When CdSbSe₂Cl (C2/m, #12) is calculated with r2SCAN+rVV10, the average volume per atom is 26.2 Å³/atom.
When C₁₄H₁₄Cl₂N₂O₄ (P1̄, #2) is calculated with r2SCAN+rVV10, the average volume per atom is 10.0 Å³/atom.
When Zr4CdC3 (P63/mmc) is calculated with PBEsol, the average volume per atom is 15.3 Å³/atom.
We ran r2SCAN on NbTa₂In₂Se₆ (R32, #155) and found that its average volume per atom is 24.7 Å³/atom.
When Al₄NiTm (Cmcm, #63) is calculated with r2SCAN, the average volume per atom is 16.7 Å³/atom.
We ran r2SCAN on Fe₂RuSr₃O₉ (P4/mmm, #123) and found that its average volume per atom is 11.7 Å³/atom.
When InBeF₃ (Pnma, #62) is calculated with r2SCAN, the average volume per atom is 14.5 Å³/atom.
We ran MACE-MPA-0 (machine-learned potential) on FeRhAu (P4/nmm) and found that its average volume per atom is 15.0 Å³/atom.
When epsilon1-Cu₃Ge (Pmmn, #59) is calculated with OFR2, the average volume per atom is 12.2 Å³/atom.
We ran r2SCAN on Ta₆BaO₁₆ (Amm2, #38) and found that its average volume per atom is 13.1 Å³/atom.
When orthorhombic W₃Lu₂O₁₂ is calculated with r2SCAN, the average volume per atom is 20.2 Å³/atom.
We ran HSE06+D3 on γ-GaSe (R3m) (+0.8% uniaxial strain along [1-100]) and found that its average volume per atom is 25.1 Å³/atom. In the lab, unstrained GaSe (P63/mmc) shows a volume of 24.24 Å³/atom (diffraction).
We ran r2SCAN+rVV10 on SbBr5Cl6 (P-1) and found that its average volume per atom is 29.8 Å³/atom.
We ran r2SCAN on Pd₃K₂As (R3̄m, #166) and found that its average volume per atom is 19.7 Å³/atom.
When chalcopyrite ZnSiN₂ is calculated with PET-MAD-S 1.6+D3(BJ) (machine-learned potential), the average volume per atom is 10.1 Å³/atom.
When Co2AlSn2 (P-3m1) (+2% biaxial strain in the (10-10) plane) is calculated with r2SCAN, the average volume per atom is 16.2 Å³/atom.
When Ag8CuSb3 (P3m1) is calculated with HISS, the average volume per atom is 20.0 Å³/atom.
We ran r2SCAN on Ti₄SiBi₂ (I4/mcm, #140) and found that its average volume per atom is 19.5 Å³/atom.
When MgCdZn3Se5 (Imm2) is calculated with PBEsol, the average volume per atom is 24.2 Å³/atom.
We ran r2SCAN+rVV10 on AuBiTe (P3m1, #156) and found that its average volume per atom is 26.8 Å³/atom.
When Ti₂Ge (I4/mcm, #140) is calculated with LDA, the average volume per atom is 15.4 Å³/atom.
When RhCo6Pt (P4/mmm) (-4.5% biaxial strain in the (100) plane) is calculated with MACE-MPA-0 (machine-learned potential), the average volume per atom is 11.6 Å³/atom.
We ran r2SCAN+rVV10 on PtSrBaSi (R3m, #160) and found that its average volume per atom is 34.0 Å³/atom.
When Sn₂GePb₅ (P3m1, #156) is calculated with LDA, the average volume per atom is 35.5 Å³/atom.
We ran PET-OMat-S (machine-learned potential) on NbCsO₃ (P4mm, #99) and found that its average volume per atom is 18.9 Å³/atom. Experimentally, NbCsO3 (P21/c) has a volume of 18.67 Å³/atom (diffraction).
We ran r2SCAN on TbErP₂O₈ (I4̄m2, #119) and found that its average volume per atom is 11.8 Å³/atom.
When Mo₂HfSi₂C₅ (R3m, #160) is calculated with HSE06, the average volume per atom is 12.3 Å³/atom.
We ran MS1 on NaC (Immm, #71) and found that its average volume per atom is 17.6 Å³/atom. Experiment gives NaC (Immm) a volume of 18.05 Å³/atom (diffraction).
We ran PBEsol on NiPtAuZn (P4/mmm) (1 + 1 superlattice) and found that its average volume per atom is 13.8 Å³/atom.
When Rb₄GeP₄Se₁₂ (Pca2₁, #29) is calculated with revPBE+D3, the average volume per atom is 28.8 Å³/atom. Experiment gives it a volume of 30.18 Å³/atom (293 K, diffraction).
When TaCoCa₂O₆ (P2₁/m, #11) is calculated with r2SCAN+U, the average volume per atom is 11.6 Å³/atom.
We ran r2SCAN on rhombohedral Fe₁₇Y₂N₃ and found that its average volume per atom is 12.5 Å³/atom.